How well do first-principles methods describe 1T-SnSe2 (P-3m1)?

Volume: calculated: PBE+rVV10L 26.69 Å³/atom; PBE0 29.35 Å³/atom; optB88-vdW 27.36 Å³/atom; LDA 24.64 Å³/atom; r²SCAN 27.79 Å³/atom; GGA-PBE 30.35 Å³/atom; r2SCAN0 27.51 Å³/atom; HSE06 29.29 Å³/atom; SCAN 27.32 Å³/atom; SevenNet-l3i5+D3(BJ) (machine-learned potential) 26.2 Å³/atom; r2SCAN+D4 26.59 Å³/atom; PBEsol+D3(BJ) 23.94 Å³/atom; PET-OMAD-S (machine-learned potential) 26.01 Å³/atom; vdW-DF-cx 25.69 Å³/atom | measured: 25.74 Å³/atom (diffraction)
Heat capacity at 300 K: calculated: r2SCAN+rVV10 72.3 J/(K mol SnSe2) | measured: 76.7 J/(mol K) (heat capacity, 298.15 K)
Static dielectric constant: calculated: r2SCAN and r2SCAN+rVV10 16.6 | measured: 23.2 (in the basal plane, infrared reflectivity); 10 (along c, infrared reflectivity)
Lattice thermal conductivity at 300 K: calculated: PET-MAD-S 1.6+D3(BJ) (machine-learned potential) 5.491 W/(m K); r2SCAN+D3(BJ) 6.846 W/(m K); rev-vdW-DF2 4.832 W/(m K); Boltzmann equation in r2SCAN+rVV10 6.98 W/(m K); Boltzmann equation in the hybrid HSE06+D3, by the Boltzmann equation in HSE06 7.06 W/(m K); rVV10 3.808 W/(m K); PET-OMat-S+D3(BJ) (machine-learned potential) 5.867 W/(m K); r2SCAN+rVV10 7 W/(m K) | measured: 6.9 W/(m K) (thermal conductivity, single crystal, in the basal plane, 300 K, laser flash); 0.9 W/(m K) (thermal conductivity, single crystal, along c, 300 K, laser flash)
Cohesive energy: calculated: AFQMC, on the r2SCAN+rVV10 structure 3.31 eV/atom; diffusion Monte Carlo, on the r2SCAN+rVV10 structure 3.31 eV/atom; RPA, on the r2SCAN+rVV10 structure 3.12 eV/atom; r²SCAN 3.19 eV/atom; r2SCAN+rVV10 3.4 eV/atom | measured: 3.03 eV per atom (heats of formation)
Band gap: calculated: revTPSS 0.37 eV; GW (G0W0 from HSE06) 1.48 eV; mBJ 0.91 eV; rSCAN 0.60 eV; r2SCAN, corrected for spin-orbit coupling 0.97 eV; an optimally tuned hybrid with spin-orbit coupling 1.26 eV; MS-PBEl 0.96 eV; PBE0 1.58 eV; GGA-PBE 0.33 eV; GW (G0W0 from PBE) 0.80 eV; GW (G0W0 from LDA) 0.69 eV; GGA-PBEsol 0.27 eV; GW (G0W0 from r2SCAN) 1.47 eV; r2SCAN+rVV10, corrected for spin-orbit coupling 0.87 eV | measured: 1.2 eV (300 K, optical absorption); 1.02 eV; 1.0 eV (n-type); 0.97 eV (trigonal)